Formula	Space group	experiment	Theory	Result
Cu3ZnBeO5	P4_2mc	-	HSE06	maximum on-site magnetic moment 0.71 Bohr magnetons; saturation magnetic polarisation J_s 0.11 T; E(lowest non-FM order) − E(FM) -5 meV per magnetic atom
monoclinic Cr3Te4	-	ordered moment = 2.68 μB (monoclinic, single crystal, for Cr, 3 K, field-dependent magnetization M(H)), saturation moment per atom = 0.986 μB (monoclinic)	r2SCAN	maximum on-site magnetic moment 3.57 Bohr magnetons; saturation magnetic polarisation J_s 0.66 T; abs((N_↑ − N_↓)/(N_↑ + N_↓)) at E_F 99 %; E(lowest non-FM order) − E(FM) 29.9 meV per magnetic atom